Benchmark for C15 CaAl2 (Fd-3m)

### Volume
| source | value | notes |
|---|---|---|
| HSE | 21.46 Å³/atom | calculated |
| GGA-PBEsol | 20.88 Å³/atom | calculated |
| r2SCAN+D4 | 21 Å³/atom | calculated |
| SevenNet-0 (machine-learned potential) | 21.49 Å³/atom | calculated |
| MACE-MPA-0 (a learned potential that was trained on PBE), at its own relaxed structure and not DFT's | 21.17 Å³/atom | calculated |
| r2SCAN-L | 20.73 Å³/atom | calculated |
| CHGNet 0.3.0 (machine-learned potential) | 21.41 Å³/atom | calculated |
| r²SCAN | 21.17 Å³/atom | calculated |
| LAK | 21.11 Å³/atom | calculated |
| TPSS | 21.16 Å³/atom | calculated |
| GGA-PBE | 21.45 Å³/atom | calculated |
| optB88-vdW | 21.15 Å³/atom | calculated |
| vdW-DF-cx | 21.07 Å³/atom | calculated |
| LDA | 20.1 Å³/atom | calculated |
| lab | 21.49 Å³/atom | diffraction |

### Density
| source | value | notes |
|---|---|---|
| GGA-PBE | 2.43 g/cm³ | calculated |
| GGA-PBEsol | 2.49 g/cm³ | calculated |
| r²SCAN | 2.46 g/cm³ | calculated |
| lab | 2.405 g/cm³ | X-ray density |

### Melting point
| source | value | notes |
|---|---|---|
| GGA-PBEsol | 1418 K | calculated |
| r²SCAN | 1425 K | calculated |
| lab | 1353 K | - |
| lab | 1352 K | - |

### Entropy at 300 K
| source | value | notes |
|---|---|---|
| GGA-PBEsol | 85.26 J/(K mol CaAl2) | calculated |
| PET-OMAD-S (machine-learned potential) | 88.2 J/(K mol CaAl2) | calculated |
| lab | 85.4 J/(mol K) | standard entropy, 298 K |

### Bulk modulus
| source | value | notes |
|---|---|---|
| GGA-PBE | 56 GPa | calculated |
| RPBE | 52.8 GPa | calculated |
| GGA-PBEsol | 59.27 GPa | calculated |
| BLYP | 48.5 GPa | calculated |
| PET-OMat, Reuss's bound at 300 K, on a structure that the potential relaxed and DFT didn't | 50.1 GPa | calculated |
| PBE0 | 59.4 GPa | calculated |
| r2SCAN+D3 | 63.2 GPa | calculated |
| B3LYP | 53.3 GPa | calculated |
| LDA | 59.68 GPa | calculated |
| RPA, on the r2SCAN structure | 59.6 GPa | calculated |
| r²SCAN | 60.8 GPa | calculated |
| OFR2 | 61 GPa | calculated |
| BEEF-vdW | 57.3 GPa | calculated |
| HSE | 58.1 GPa | calculated |
| lab | 47 GPa | - |

### Lattice constant a
| source | value | notes |
|---|---|---|
| PBE0 | 8.006 Å | calculated |
| HSE | 7.994 Å | calculated |
| SCAN | 7.969 Å | calculated |
| GGA-PBE | 8.013 Å | calculated |
| r2SCAN+D3 | 7.932 Å | calculated |
| MS2 | 7.969 Å | calculated |
| r2SCAN+rVV10 | 7.966 Å | calculated |
| GGA-PBEsol | 7.943 Å | calculated |
| r2SCAN+D4 | 7.958 Å | calculated |
| PBE+D3 | 7.9 Å | calculated |
| OFR2 | 7.942 Å | calculated |
| vdW-DF-cx | 7.954 Å | calculated |
| LDA | 7.851 Å | calculated |
| r²SCAN | 7.98 Å | calculated |
| lab | 8.02 Å | C15 Laves |